compound, source, volume of the unit cell [Å³]
"TiS (NiAs type, P63/mmc, 4 atoms per cell, X-ray diffraction)", measured, 60.74
"Ni(AsO3)2 (P-31m, Z = 1, neutron powder diffraction)", measured, 86.97
"RbNb2PS10 (Pc, 28 atoms per cell, 293 K, diffraction)", measured, 662.2
"Zr4Al3 (Z, P6/mmm, 7 atoms per cell)", measured, 137.8
"Gd3Al7Ag2 (R-3m, hexagonal axes, 36 atoms per cell, diffraction)", measured, 708
"RuTe2 (pyrite, Pa-3, Z = 4)", measured, 260.9
"MgH30C2S2O18 (R-3, hexagonal axes, Z = 3, diffraction)", measured, 1573
"Bi4Te2S (joseite B, R-3m, hexagonal axes, 21 atoms per cell)", measured, 666
"InCl (cubic, P213, Z = 32)", measured, 1893
"SrH4Cl2O2 (C2/c, 36 atoms per cell, 300 K, diffraction)", measured, 483.4
"RuTe2 (pyrite, Pa-3, 12 atoms per cell)", measured, 262.5
"BaGe6 (Cmcm, Z = 4, 293 K, diffraction)", measured, 636.5
"Li2ZnGeS4 (Pna21, Z = 4, 296 K, diffraction)", measured, 636.8
"LiScSiO4 (Pnma, 28 atoms per cell, diffraction)", measured, 299.7
"BaSi2 (P-3m1, Z = 1, diffraction)", measured, 75.6
"SnTe (rock salt, Fm-3m, 8 atoms per cell, powder X-ray diffraction)", measured, 252.6
"ZrCr2 (C15, Fd-3m, 24 atoms per cell)", measured, 374
"ScNi4Sn (F-43m, Z = 4, diffraction)", measured, 328.1
"PrTl(MoO4)2 (P4/nnc, Z = 2, single crystal, X-ray diffraction)", measured, 381.2
"KNbO3 (P4mm, Z = 1, diffraction)", measured, 64.88
"Fe2W (P63/mmc, 12 atoms per cell)", measured, 149.1
"K2MgCl4 (K2NiF4 type, I4/mmm, 14 atoms per cell)", measured, 380.2
"Ag2O (CdI2 type, P-3m1, 3 atoms per cell, phase obtained at high temperature and pressure)", measured, 40.38
"CdCr2O4 (cubic spinel, Fd-3m, Z = 8, single crystal, 10 K, x-ray diffraction)", measured, 633.6
"HoZn3 (Pnma, Z = 4, diffraction)", measured, 295.3
"Ce2Ni5C3 (P4/mbm, Z = 2, tetragonal)", measured, 274.6
"Bi9I2 (P21/m, 22 atoms per cell, diffraction)", measured, 805
"ZnSe (cubic, F-43m, Z = 4)", measured, 182.4
"LaC2 (CaC2 type, I4/mmm, Z = 2, 297 K, neutron diffraction)", measured, 101.7
"AsH5CNO2 (C2/c, 80 atoms per cell, 293 K, diffraction)", measured, 794.9
"CaCO3 (Pnma, Z = 4, diffraction)", measured, 227.1
"DyNi4Au (MgSnCu4 type, F-43m, Z = 4, X-ray powder diffraction)", measured, 348.3